Simulation summary

chalcopyrite-type zinc tin antimonide by HSEsol => calculated direct band gap 0.59 eV; vs experiment: band gap 0.4 eV (chalcopyrite, 298 K)
platinum dioxide (PtO₂) [No. 166] by r2SCAN+rVV10 => calculated direct band gap 2.33 eV, calculated energy gap including spin-orbit interaction 1.70 eV; vs experiment: PtO2 (P-3m1): band gap 1.8 eV (nanostructure, quoted from Jin et al.)
CoAsO4 [Imma] by r2SCAN+U => calculated direct band gap 3.13 eV
Ca1 S3 Sn2 [No. 139] by HSE => calculated direct band gap 0.57 eV, calculated energy gap including spin-orbit interaction 0.49 eV, calculated lowest direct bandgap including spin-orbit interaction 0.51 eV
GeSi3 [P-4m2] by HSE => calculated direct band gap 1.20 eV, calculated energy gap including spin-orbit interaction 0.88 eV
Br1 Cl2 Sc2 [No. 12] by HSE => calculated direct band gap 1.23 eV, calculated energy gap including spin-orbit interaction 1.13 eV
Cl9 P2 Rb3 [No. 164] by HSE => calculated direct band gap 2.59 eV, calculated energy gap including spin-orbit interaction 2.53 eV
Cu1 Rb1 S3 Sc1 [No. 63] by HSE => calculated direct band gap 0.64 eV